compound; symmetry; case; theory; remark; result; measured
Ti2Ag; I4/mmm; -; PBEsol with the coupling to phonons; -; Sommerfeld coefficient 6.47 mJ/(mol K²); -
RbAg5Se3; P4/nbm; -; r2SCAN+rVV10; -; cell volume per atom 22 Å³/atom; volume = 22.83 Å³/atom (diffraction)
CdZrMo2S6; P63/m; -; r2SCAN; -; "crystal density 4.87 g/cm3; atomization energy per atom 4.65 eV/atom"; -
Nd2O2(O2); C2/m; -; r2SCAN; 4f moments left out; net magnetization 0.0 Bohr magnetons per atom; -
Li3SbS3; R3m; -; r2SCAN; -; ε(0) 10; -
ScBiSb2Se3Te3; Pm; two-dimensional (2D) nanosheet, 2L; PBE+D3(BJ); -; cleavage energy 0.5 J m⁻²; -
Ac2AlTiO6; C2/m; -; r2SCAN+U; -; "crystal density 8.43 g/cm3; energy relative to competing phases 6 meV atom⁻¹"; -
Zn3PI3; Pm; -; r2SCAN+rVV10; -; "maximum thickness-extensional electromechanical coupling k_t² 2.5 %; maximum longitudinal piezoelectric coefficient d33 6.9 pC/N; maximum longitudinal piezoelectric constant e33 0.31 C/m2; piezoelectric voltage coefficient g33 along the direction of its maximum 85.5 mV m/N; hydrostatic piezoelectric charge coefficient 4.7 pC/N; max. piezoelectric shear coefficient d_shear 8.7 pC/N"; -
Al2SnSb2; Pnma; temperature: 300; PET-MAD, anharmonic (SCPH), on a structure that the potential relaxed and DFT didn't; -; "lowest static mode wavenumber in the superlattice at room temperature from SCPH using a machine-learned force field 14 1/cm; static frequency of the softest cell-doubling mode at room temperature (SCPH, machine-learned potential) 14 1/cm; anharmonicity score σ^A with quantum zero-point fluctuations at room temperature from SCPH using an MLIP 0.19; F_vib(300 K, SCPH, MLIP) -25.4 meV atom⁻¹; lowest temperature of dynamical stability from SCPH with an MLIP 0.0 K"; -
face-centered cubic Al; -; -2% [001] uniaxial strain; PBEsol; doubtful; elastic strain energy 2.870 meV atom⁻¹; -
LiSr2Bi; Fm-3m; -; HSE06; -; calculated VBM–CBM gap 0.0 eV; -
SrCu; R-3m; -; r2SCAN+rVV10; -; "sliding energy barrier 1.38 meV/Å^2; barrier height for layer gliding (at the higher-barrier gap where there are two) 1.38 meV/Å^2"; -
hcp Re; -; +1.2% isotropic strain within the (0001) plane; PBEsol; -; "lowest ω_opt(Γ) (< 0 if imaginary) 96.45 1/cm; ab-plane electron-phonon resistivity at room temperature 18.67 micro-ohm cm; phonon-limited electrical resistivity ρc at room temperature 12.95 micro-ohm cm; total EPC strength λ 0.793; electronic MFP λe (T = 300 K) 4.251 nm"; "unstrained Re (P63/mmc): resistivity = 17.5 μΩ cm (single crystal, in the basal plane, 275 K), electron–phonon coupling constant = 0.46 (by McMillan's formula); unstrained Re (hcp, P63/mmc): resistivity = 17.63 μΩ cm (single crystal, along c, 300 K)"
NaBe2(BO3)F2; P21; -; r2SCAN; -; "high-frequency relative permittivity 2.17; min. optical phonon freq. 72 1/cm; frequency of the highest optical mode at the Γ point (LO–TO splitting included) 1428 1/cm; Na vibrational wavenumber (in phase with its own images) 150 1/cm"; -
KSrCuMoO6; F-43m; -; r2SCAN; -; cell volume per atom 12 Å³/atom; -
c-BN; -; +2.4% [001] uniaxial strain; PET-OMat-S (machine-learned potential); -; "elastic strain energy 6.990 meV atom⁻¹; uniaxial tensile stress (negative in compression) 16.24 GPa"; -